Task: estimate the r²SCAN+rVV10 result for La4RuAg in F-43m.
Answer: rigidity modulus 10 GPa and Young's modulus of elasticity 28 GPa

Task: estimate the r²SCAN+rVV10 with HSE06 band edges result for I41md NbAs(001) on P21/c HfO2(10-1) (remark: this method failed a lab check: a barrier's change between two metals on one substrate).
Answer: E_c − E_F at the interface 1.09 eV and E_F − E_v at the interface 4.58 eV

Task: estimate the r²SCAN+rVV10 result for GaAlS3 in Cmc2_1.
Answer: effective hole mass for density of states calculations 2.1 m₀, effective valence band density of states (300 K) 7.7e+19 per cm³ and valence-band separation E_v1 − E_v2 0.18 eV

Q: What does DFT-r2SCAN give for a Zn4OS3(100) slab in P-43m (terminated by a half layer of Zn over OS and, on the other side, terminated by a half layer of Zn over 2 S)?
A: The surface energy γ̄ (mean of top and bottom surfaces) is 0.77 J m-2 and the average of the principal surface stresses (mean of both faces, tension positive) is -0.6 N/m.

Task: estimate the DFT-PBEsol result for lithium bismuthate (LiBiO3) in R3c.
Answer: electron band mass 0.49 m₀

Q: What does DFT-r2SCAN give for Y3Au2Zn4 in C2/m?
A: The elastic constant C44 is 38.4 GPa, the elastic constant C55 is 34.1 GPa, the elastic constant C66 is 39.0 GPa, the elastic constant C15 is -19.0 GPa, the elastic constant C25 is -8.6 GPa and the elastic constant C35 is -17.5 GPa.

Measurements on Ag2O (Pn-3m) find a volume of 17.98 Å³/atom (diffraction).
Q: What does DFT-r2SCAN give for disilver oxide (Ag2O) in Imma?
A: The cell volume per atom is 16.5 Å^3/atom.

Q: What does DFT-r2SCAN give for Ba2MgPoO6 in Fm-3m?
A: The barium electric field gradient (V_zz) is 0.00 ×10²¹ V/m², the magnesium electric field gradient (V_zz) is 0.00 ×10²¹ V/m², the polonium electric field gradient (V_zz) is 0.00 ×10²¹ V/m², the oxygen electric field gradient (V_zz) is 11.9 ×10²¹ V/m², the O-site field-gradient asymmetry parameter is 0.00 and the absolute value of the nuclear quadrupole coupling constant of oxygen is 7.34 MHz.

Q: What does r²SCAN+rVV10 with HSE06 band edges give for Sn on Sb's site in zinc-blende GaSb in F-43m?
A: The acceptor ionization energy (0/−) is 0.02 eV and the (0/−) charge transition level below the CBM is 0.86 eV.

Task: estimate the DFT-PBEsol result for Li2GeO3 in Cmc21.
Answer: bulk modulus B_0 72 GPa

Task: estimate the DFT-r2SCAN result for La3HfP4 in Cmmm.
Answer: unscreened Drude ħω_p 3.59 eV, lowest plasmon energy ħω_pl 0.98 eV, transparency window width above the plasmon energy 0.16 eV, solar absorptivity of the opaque material 63 %, daylight transmittance of a 10 nm film 41 % and spectral width of the indefinite-permittivity range 0.00 eV

Task: estimate the SevenNet-0+D3(BJ) (machine-learned potential) result for In2AlP2As in Cm (0.5 GPa) (remark: without LO-TO splitting).
Answer: highest optical phonon frequency at Γ 393 cm^-1

Q: What does MACE-MPA-0 (machine-learned potential) give for RhGa2Al6 in P-62m (remark: without LO-TO splitting)?
A: The highest optical phonon frequency at Γ is 282 cm^-1.

Q: What does DFT-PBEsol give for TiSn2O6 in P-31m?
A: The E_f is -2.06 eV/atom.

Task: estimate the r²SCAN+rVV10 result for PrTeI in Pmmn.
Answer: effective hole mass for density of states calculations 0.67 m₀, effective valence band density of states (300 K) 1.4e+19 per cm³ and valence-band separation E_v1 − E_v2 0.42 eV

Task: estimate the DFT-r2SCAN result for the (110) surface of Ga3Al4Sb7 in Imm2.
Answer: specific surface energy 0.70 J m-2